Laboratory data

## Fe2VO4 (cubic inverse spinel, Fd-3m, 56 atoms per cell, powder)
Measured results
unit cell volume: 596 Å³

## Zr5Sn3 (D8_8 type, P63/mcm, 16 atoms per cell, single crystal, X-ray diffraction)
Measured results
unit cell volume: 358 Å³

## LaAl2Ag3 (P6/mmm, 6 atoms per cell, diffraction)
Measured results
unit cell volume: 121 Å³

## KTa3CuO9 (Pnc2, 56 atoms per cell, diffraction)
Measured results
unit cell volume: 685 Å³

## CuCo2S4 (spinel, Fd-3m, 56 atoms per cell)
Measured results
unit cell volume: 848 Å³

## CaCr2O4 (Pmmn, Z = 4, diffraction)
Measured results
unit cell volume: 330 Å³

## C9H9BrNO (P-1, Z = 2, 296 K, diffraction)
Measured results
unit cell volume: 449 Å³

## TaSe2 (P63/mmc, 6 atoms per cell, powder X-ray diffraction)
Measured results
unit cell volume: 130 Å³

## SrZn2Sb2 (P-3m1, Z = 1, diffraction)
Measured results
unit cell volume: 135 Å³

## Sb2FeO4 (tetragonal, P42/mbc, 28 atoms per cell)
Measured results
unit cell volume: 438 Å³

## TaC (cubic, Fm-3m, 8 atoms per cell, reaction layer in SiC/Ta/SiC diffusion-bonded joint, X-ray diffraction)
Measured results
unit cell volume: 89 Å³

## ErAl2 (Fd-3m, Z = 8, powder)
Measured results
unit cell volume: 474 Å³

## YSi (Cmcm, 8 atoms per cell)
Measured results
unit cell volume: 171 Å³

## Mg2La (C15, Fd-3m, Z = 8)
Measured results
unit cell volume: 665 Å³

## Cs2ReCl6 (Fm-3m, Z = 4, diffraction)
Measured results
unit cell volume: 1080 Å³

## CaBiAu (F-43m, Z = 4, diffraction)
Measured results
unit cell volume: 322 Å³

## Mo3Si (cubic, Pm-3n, 8 atoms per cell)
Measured results
unit cell volume: 117 Å³

## La5Sn3Cl (P63/mcm, 18 atoms per cell, diffraction)
Measured results
unit cell volume: 550 Å³

## TaMn2 (P63/mmc, 12 atoms per cell, diffraction)
Measured results
unit cell volume: 159 Å³

## CoSe (P63/mmc, 4 atoms per cell, diffraction)
Measured results
unit cell volume: 60 Å³

## UGaNi (Fe2P type, P-62m, Z = 3, 5 K)
Measured results
unit cell volume: 156 Å³

## Cr5Si3 (tetragonal, I4/mcm, 32 atoms per cell, X-ray diffraction)
Measured results
unit cell volume: 390 Å³

## GeTe (NaCl type, Fm-3m, 8 atoms per cell, 663 K)
Measured results
unit cell volume: 215 Å³

## Th2Au (CuAl2 type, I4/mcm, 12 atoms per cell)
Measured results
unit cell volume: 328 Å³